When monoclinic Ti2SeS2 (space group C2/m, No. 12) is calculated with r2SCAN+rVV10, the volume is 18.2 Å³ per atom.
We ran r²SCAN on calcium zincate (CaZn2(OH)6·2H2O) and found that its electronic permittivity is 2.54, its ionic permittivity is 3.39, its refractive index is 1.59, its birefringence is 0.028, its reflectance below the gap is 0.052 and its electronic polarisability is 15.6 Å³ per formula unit.
We ran RPBE on a cubic NiRhAl2(110) slab (space group Fm-3m, No. 225) and found that its adsorption energy of H by RPBE is -0.20 eV.
When 193Ir Mössbauer spectroscopy of tetragonal BaRuIrGe2 (space group I-4m2, No. 119) is calculated with r²SCAN, the isomer shift against Ir metal (Ir) is -0.47 mm/s.
When V5Fe4Zn (space group P4/mmm) is calculated with r²SCAN, the volume is 13.2 Å³ per atom.
We ran r²SCAN on Mg3ZnO4 (space group P-43m) (remark: signs depend on the cell's orientation) and found that its electrons' part of the Pockels coefficient (r41) is 0.70 pm/V.
We ran rev-vdW-DF2 on B1 CdSe and found that its volume is 23.1 Å³ per atom. When CdSe (P63mc) is measured, the volume is 28.05 Å³/atom (diffraction).
When 121Sb Mössbauer spectroscopy of monoclinic Ba3Sb4O (space group P21/c, No. 14) is calculated with r2SCAN+rVV10, the mean isomer shift against InSb is -0.84 mm/s.
When trigonal ScWMoO6 (space group P-31c, No. 163) is calculated with HSE, the sizes of the largest moments within atomic spheres (Mo) is 1.75 μB.
When monoclinic BaTi2F10 (space group C2/c, No. 15) is calculated with r²SCAN, the field gradient Vzz (Ba) is 4.31 ×10²¹ V/m², the field gradient's asymmetry (Ba) is 0.31, the quadrupole coupling size (Ba) is 24.6 MHz, the highest NQR line (Ba) is 12.5 MHz, the field gradient Vzz (Ti) is -3.62 ×10²¹ V/m² and the field gradient's asymmetry (Ti) is 0.86.
We ran GGA-PBEsol on a manganese substitutional on tungsten (Mn_W) (site 1 of 2) in orthorhombic ordered W1.5Mo1.5Al (space group Pmm2, No. 25) (1 of 12 replaced) and found that its density of states within about 0.4 eV of the Fermi level is 0.456 states/eV per atom.
We ran r2SCAN+rVV10 on a film of PbZrO3(001) on InGaAs2(001) [zincblende (100)] and found that its work of separation is 1.20 J/m², its shortest distance across is 1.88 Å and its interface dipole is -0.86 eV.
When lacunar spinel GaV4S8 (space group F-43m, No. 216) is calculated with r²SCAN, the mean phonon frequency (Ga) is 188 cm-1, the mean phonon frequency (V) is 235 cm-1 and the mean phonon frequency (S) is 272 cm-1.
When tetragonal KNaLiVS4 (space group I-4, No. 82) is calculated with GGA-PBEsol (remark: without LO-TO splitting), the top optical phonon is 468 cm⁻¹.
We ran r²SCAN on a tetragonal MgTi(101) slab (space group P4/nmm, No. 129) (8.2-Å-thick slab) and found that its work function is 3.60 eV.
We ran r²SCAN on monoclinic Si (space group C2/m, No. 12) and found that its volume is 20.9 Å³ per atom. When Si (Fd-3m) is measured, the volume is 20.02 Å³/atom (298 K, diffraction).